First-principles data

| crystal | space group | system | method | remark | result | lab value |
|---|---|---|---|---|---|---|
| BaNb4O5F | P4/mmm | - | r²SCAN | - | reflectance at a wavelength of 450 nm 33 %; reflectance at a wavelength of 550 nm 47 %; reflectance at a wavelength of 633 nm 33 %; reflectance at a wavelength of 650 nm 31 % | - |
| Mg14CoFeO16 | P4/mmm | - | r2SCAN+U | - | K/G 1.38; compressional wave velocity 9.19 km s⁻¹; transverse sound velocity 5.58 km s⁻¹; Debye-averaged speed of sound 6.16 km s⁻¹; T_Debye 870 K; κ_min 2.5 W/(m K) | - |
| K2CaSe2 | P-3m1 | - | GLLB-SC | - | effective mass of electrons 0.32 m_e | - |
| IrNiBaGe2 | I-4m2 | - | r²SCAN | - | Ba 5d partial density of states at the Fermi level per eV per Ba atom 0.46; Ni 3d partial density of states at the Fermi level per eV per Ni atom 0.52; Ir 5d partial density of states at the Fermi level per eV per Ir atom 0.48; Ge 4s partial density of states at the Fermi level per eV per Ge atom 0.031; Ge 4p partial density of states at the Fermi level per eV per Ge atom 0.34 | - |
| příbramite (CuSbSe2) | Pnma | at 300 K | r2SCAN+rVV10 | - | median mean free path of heat-carrying phonons 47 nm; median group velocity of heat-carrying phonons 1.7 km s⁻¹; median phonon scattering time for heat-carrying modes 22 ps | - |
| Co3Sc2Ge | P63/mmc | - | r²SCAN | - | elastic constant C11 259 GPa; elastic constant C12 89.6 GPa; elastic constant C13 68.0 GPa; elastic constant C33 221 GPa; elastic constant C44 54.6 GPa | - |
| In2S2Te | Cc | - | r²SCAN | - | mass per unit volume 4.491 g/cm³; mean nearest-neighbour distance 2.507 Å; lattice constant a 12.24 Å; lattice parameter b 7.474 Å; length of lattice vector c 8.002 Å; lattice parameter β (conventional cell) 121.6 deg | - |
| Cu2LiO2 | Pnma | - | r2SCAN and HSE06 | - | εs 10.3 | - |
| Ra4CaMn2MoO12 | R3m | - | r2SCAN+U shifted to the HSE06 gap | - | RI at 589 nm (polarization ⊥ c) 2.18; real part of the refractive index for E ∥ c at 589 nm 2.27 | - |
| crystalline Ni3Ti/amorphous HfO2 interface, with 2 interfacial O atoms per nm² | - | - | r2SCAN with HSE06 band edges | a learned potential made the glass; doubtful | p-type barrier height 3.858 eV | - |
| rhombohedral perovskite AlLaO3 | - | - | r2SCAN+D3(BJ)-ATM | - | lowest q = 0 optical phonon frequency ν_opt (minus sign if imaginary) 32.34 cm-1; average ε∞ 4.403; n_avg (long-wavelength limit, mean over directions) 2.098; birefringence Δn (ne − no) -0.011 | electronic permittivity 4.51 (perovskite, single crystal, FTIR reflectivity with factorized TO-LO fit), refractive index 2 (at 1240 nm, spectroscopic ellipsometry) |
| SnPtBaSi2 | I4mm | - | r²SCAN | - | lightness (L*) 76; CIE a* 0.00; color parameter b* -2; chroma in the CIE L*a*b* colour space 2 | - |